Ce$_2$AlGe$_6$ in No. 12 was studied in r2SCAN, where its formation enthalpy equals -0.49 eV per atom.
Within HSE06, LiZnGaO$_3$ in No. 36 is found to have a formation enthalpy of -1.88 eV per atom.
SrPt$_2$In$_3$ in No. 63 was studied in r2SCAN, where its formation enthalpy equals -0.67 eV per atom.
Within r2SCAN+D3(BJ)-ATM, Cu2 In2 S1 Se1 Te2 in C2 is found to have a formation enthalpy of -0.45 eV per atom.
PbSnAs2 in I-42d was studied in LDA, where its formation enthalpy equals 0.14 eV per atom.
Within r2SCAN, Co13Pt3 in Amm2 is found to have a formation enthalpy of -0.02 eV per atom.
LiZrON in No. 59 was studied in r2SCAN+rVV10, where its formation enthalpy equals -2.35 eV per atom.
Within r2SCAN+rVV10, RbIBr in No. 139 is found to have a formation enthalpy of -1.31 eV per atom.
C$_6$H$_{26}$As$_2$Mn$_3$N$_8$S$_6$ in No. 2 was studied in r2SCAN+rVV10, where its formation enthalpy equals -0.28 eV per atom.
Within r2SCAN+rVV10, Tl$_3$ZnCl$_5$ in No. 140 is found to have a formation enthalpy of -1.32 eV per atom.
ErBO3 in P-1 was studied in r2SCAN+rVV10, where its formation enthalpy equals -3.44 eV per atom.
B2 PdIn was studied in SCAN+rVV10, where its formation enthalpy equals -0.55 eV per atom. Measurements on it find a formation enthalpy of -122.8 kJ/mol, or -0.6364 eV/atom (powder, 320 K, liquid-tin solution calorimetry).
Pd$_3$Pt$_3$Ge$_2$ in No. 47 was studied in r2SCAN, where its formation enthalpy equals -0.30 eV per atom.
KNaCeCl$_6$ in No. 8 was studied in PBEsol, where its formation enthalpy equals -1.94 eV per atom.
SrOsIrSe6 in P312 was studied in PBEsol, where its formation enthalpy equals -0.41 eV per atom.
Within SevenNet-0 (machine-learned potential), CuCdF$_5$ in No. 12 is found to have a formation enthalpy of -1.66 eV per atom.
Within r2SCAN, Ti$_3$Sn$_2$O$_{10}$ in No. 35 is found to have a formation enthalpy of -2.71 eV per atom.
Within r2SCAN, ScAg$_2$Zn in No. 216 is found to have a formation enthalpy of -0.20 eV per atom.
Within r2SCAN, aluminium niobate in No. 65 is found to have a formation enthalpy of -3.08 eV per atom.
Fr$_2$PaOCl$_5$ in No. 107 was studied in r2SCAN+rVV10, where its formation enthalpy equals -2.53 eV per atom.
Within rMS-RPBEl, CaYSe$_2$ in No. 123 (remark: doubtful: it includes the strain energy of another functional's geometry) is found to have a formation enthalpy of -1.85 eV per atom.
Within GAM, MgLa$_2$Y in No. 99 is found to have a formation enthalpy of -0.05 eV per atom.
Hg$_4$Zn$_4$Se$_3$S$_5$ in No. 1 was studied in PBEsol, where its formation enthalpy equals -0.48 eV per atom.
Within r2SCAN, CoNiPt in No. 107 is found to have a formation enthalpy of -0.06 eV per atom.
NaLaZnTe3 in Cmcm was studied in r2SCAN+rVV10, where its formation enthalpy equals -1.22 eV per atom.
Within r2SCAN+rVV10, CuAgGa2Po2Se2 in C2 is found to have a formation enthalpy of -0.27 eV per atom.
Within r2SCAN, BaSrAu$_2$S$_2$Cl$_2$ in No. 99 is found to have a formation enthalpy of -1.49 eV per atom.
C$_2$H$_{12}$Cl$_4$N$_4$O$_2$OsS$_2$ in No. 81 was studied in r2SCAN+rVV10, where its formation enthalpy equals -0.58 eV per atom.
SrAg in No. 63 was studied in r2SCAN, where its formation enthalpy equals -0.29 eV per atom.
Within r2SCAN, Pu(NO2)3 in R3m is found to have a formation enthalpy of -0.93 eV per atom.
MgAl$_2$Ga in No. 119 was studied in PBEsol, where its formation enthalpy equals -0.02 eV per atom.
FGaT in No. 194 was studied in r2SCAN, where its formation enthalpy equals -0.10 eV per atom.